First-principles data

Experiment gives CaRh2O4 (Pnma) a volume of 10.48 Å³/atom (diffraction). When CaRh2O4 [Pnma] is calculated with r2SCANh, the volume per atom is 10.7 A^3/atom. When Cs4CaSn3Cl12 [Im-3m] is calculated with r2SCAN+rVV10, the calculated band gap is 1.96 eV. When TiSnO4 [Cmmm] is calculated with r²SCAN, the enthalpy of formation is -2.57 eV/atom. We ran r²SCAN on Ba₂Zn₃As₂O₂ [No. 139] and found that its Eg (r2SCAN, no SOC) is 0.65 eV. We ran r²SCAN on Zr₂Ti₂Co [No. 12] and found that its Zr-4d N(EF) per eV per Zr atom is 0.98, its Ti-3d N(EF) per eV per Ti atom is 1.28 and its Co-3d N(EF) per eV per Co atom is 0.71. When a F dopant on an O site (FO) in CaPdP₂O₇ [No. 74] (8h site at (0, 0.06, 0.7)) is calculated with r2SCAN with HSE06 band edges, the number of unpaired electrons in the +1 charge state is 0.00 and the number of unpaired electrons in the 0 charge state is 1. When MnGaRuO₆ [No. 102] is calculated with r2SCAN+U, the mean atoms-in-molecules (AIM) basin volume for Mn is 6.7 Å3, the mean atoms-in-molecules (AIM) basin volume for Ga is 6.8 Å3, the mean atoms-in-molecules (AIM) basin volume for Ru is 9.7 Å3 and the mean atoms-in-molecules (AIM) basin volume for O is 11.1 Å3. When Li₃SrSiO₃N [No. 2] is calculated with r2SCAN+U, at the ground state's structure, the estimated depth of the Ce³⁺ 5d level below the conduction band edge is 1.67 eV. When Pd7Co [Fm-3m] is calculated with TM, the volume per atom is 14.3 A^3/atom. We ran HSE06+SOC on p-type conduction in Sc₂Pt₃Si₂ [No. 55] and found that its maximum PF/τ at 300 K is 1.5 ×10¹⁰ W/(m K² s), its maximum PF/τ at 600 K is 3.7 ×10¹⁰ W/(m K² s) and its maximum PF/τ at 900 K is 4.4 ×10¹⁰ W/(m K² s). When Cs3NaTe4 [Immm] is calculated with MS2, the CBM effective mass is 0.27 m₀. We ran r2SCAN+rVV10 shifted to the HSE06 gap on YScSe₃ [No. 146] and found that its calculated offset of the absorption onset above the band gap is 0.21 eV, its direct-transition absorption onset at α = 10 × 10⁴ cm⁻¹ is 2.73 eV, its 589 nm absorption coefficient due to k-conserving transitions is 0.00 per μm and its maximum theoretical PV efficiency for a 0.5-micrometer-thick absorber (direct absorption only) is 13.1 %. We ran r2SCAN+U on Mg₃Mn₅O₄(BO₃)₄ [No. 1] and found that its mean-field critical temperature is 165 K, its ΘCW is -37 K and its magnon band width is 34 meV. When TaMo₂Be₂ [No. 127] is calculated with G0W0@r2SCAN, the excited-electron lifetime at 2 eV from one-shot GW is 12.3 fs, the electron inelastic mean free path λ at 2 eV in the G0W0 approximation is 4.5 nm, the electron inelastic mean free path λ at 5 eV in the G0W0 approximation is 1.0 nm, the G0W0 quasiparticle lifetime of holes 2 eV below the Fermi level is 6.2 fs and the inelastic mean free path (IMFP) of 2 eV holes from G₀W₀ is 1.4 nm. When CaLaAg2As2 [P-3m1] is calculated with r2SCAN+SOC, the enthalpy of formation is -0.89 eV/atom. When KPb2YBr8 [P2/m] is calculated with r2SCAN+rVV10 shifted to the HSE06 gap, the RI at 589 nm (38° from the c axis) is 2.02, the refractive index n at 38° from [100] (λ = 589 nm) is 2.07 and the refractive index at 589 nm for light polarized along b is 2.08. We ran r²SCAN on the 151Eu Mössbauer spectrum of Eu(OH)2·H2O [P21/m] and found that its isomeric shift of Eu referred to EuF₃ is -13.7 mm/s, its Eu quadrupole coupling constant is 2.86 mm/s, its Eu-site Vzz is 2.28 ×10²¹ V/m² and its asymmetry parameter of the electric field gradient at Eu is 0.48. We ran r2SCAN+D3(BJ) on C₈H₇SbTe₂ [No. 4] (-1.5% (001) biaxial strain) and found that its volume per atom is 13.9 A^3/atom. We ran r²SCAN on MnPt₂Zn₂ [No. 65] and found that its Mn 3d orbital occupancy per atom is 5.5, its DOS-weighted average of E − EF over occupied Mn 3d states is -3.44 eV, its Pt 5d orbital occupancy per atom is 9.2, its DOS-weighted average of E − EF over occupied Pt 5d states is -3.57 eV, its Zn 3d orbital occupancy per atom is 10 and its DOS-weighted average of E − EF over occupied Zn 3d states is -7.79 eV. When Au2Al [Cmc21] is calculated with r²SCAN, the volume per atom is 17.1 A^3/atom. When a W dopant on a Sc site (WSc) in ScZrN₂ [No. 123] (25% W-doped) is calculated with r2SCAN+SOC, the density of states N(E) averaged over approximately EF ± 0.4 eV is 0.286 states/eV per atom. When pyrochlore Y₂Rh₂O₇ is calculated with r²SCAN, the total magnetic moment per atom is 0.18 Bohr magnetons per atom. When amorphous Sr44Si37Al19 oxide is calculated with r²SCAN (remark: a learned potential made the glass), the calculated Eg (with band tails) is 4.262 eV. When orthorhombic triiron boride is calculated with r²SCAN, the B-site Vzz is 0.26 ×10²¹ V/m², the asymmetry parameter of the electric field gradient at B is 0.30, the absolute value of the nuclear quadrupole coupling constant of boron is 0.259 MHz and the highest nuclear quadrupole resonance frequency of boron is 0.131 MHz. We ran r2SCAN+rVV10 on Ti₂GaN(0001) (P6₃/mmc) covered by Ra(110) (Im-3m) and found that its work of separation (WoS) is 1.80 J/m², its shortest film–substrate distance is 3.18 Å and its Φ(film) − Φ(substrate) is -2.49 eV. When Ta₄GaC₃ [No. 194] is calculated with r²SCAN, the Im ε_inter at ħω = 3 eV is 19 and the Im ε_inter at ħω = 5 eV is 9.5. When S on Ge's site in Mg2GeS4 [Pnma] (in the growth that favours it most) is calculated with r2SCAN with HSE06 band edges, the formation energy with the Fermi level at midgap is 2.17 eV. We ran r²SCAN on TiNb₅ [No. 65] and found that its Ti-site Vzz is 0.72 ×10²¹ V/m², its asymmetry parameter of the electric field gradient at Ti is 0.76, its absolute value of the nuclear quadrupole coupling constant of titanium is 4.31 MHz and its highest nuclear quadrupole resonance frequency of titanium is 0.866 MHz. When YMnC₂ [No. 63] is calculated with PBEsol, the current-weighted MFP at 300 K is 7.1 nm and the current spin polarization (majority spin positive) is 38 %. We ran r²SCAN on LaPdP [No. 194] and found that its ρλ along the worst axis is 169 ×10⁻¹⁶ Ω m². We ran r2SCAN+U on Cs6Fe9O16 [R32] (remark: the magnetic order is undecided) and found that its total magnetic moment per atom is 0.13 Bohr magnetons per atom. When Na₂VCl₄ [No. 65] is calculated with HSE06, the calculated minimum direct band gap is 4.50 eV.